First-principles data

tetragonal TiRhPd2 [P4/mmm] / r2SCAN / formation energy -0.63 eV/atom
BaMgTe2 [Pmc21] / r2SCAN+rVV10 / formation energy -1.38 eV/atom
orthorhombic Ba2PdSn [Amm2] / r2SCAN / formation energy -0.68 eV/atom
trigonal Ga2ZrI6 [P-31m] / rev-vdW-DF2 / formation energy -0.64 eV/atom
orthorhombic TaW3 [Cmmm] / rev-vdW-DF2 / formation energy -0.06 eV/atom
rhombohedral MgRuF6 [R-3] / r2SCAN / formation energy -2.68 eV/atom
orthorhombic ordered Cd0.2Hg0.4Zn0.4Te [Imm2] / PET-OMat-S (machine-learned potential) / formation energy -0.33 eV/atom
B2 LuMg [Pm-3m] / PET-OMAD-S (machine-learned potential) / formation energy -0.03 eV/atom
rhombohedral RbTa(PO4)2 [R-3] / r2SCAN / formation energy -2.67 eV/atom
CsBaVSe4 [P21/m] / PBE / formation energy -1.29 eV/atom
tetragonal EuZnPF [P4/nmm] / r2SCAN / formation energy -2.08 eV/atom
cubic La3LuO [Pm-3m] / r2SCAN / formation energy -1.23 eV/atom
hexagonal sodium bismuthide [P6_3/mmc] / r2SCAN+rVV10 / formation energy -0.49 eV/atom; vs experiment: formation enthalpy -180 kJ/mol (powder, experimental enthalpy quoted from thermochemical tables)
hexagonal LaPt5 [P6/mmm] / PBEsol / formation energy -0.73 eV/atom
ZrVGa [Cmcm] / r2SCAN / formation energy -0.41 eV/atom
trigonal Sc2OCl2 [P-3m1] / r2SCAN+rVV10 / formation energy -2.64 eV/atom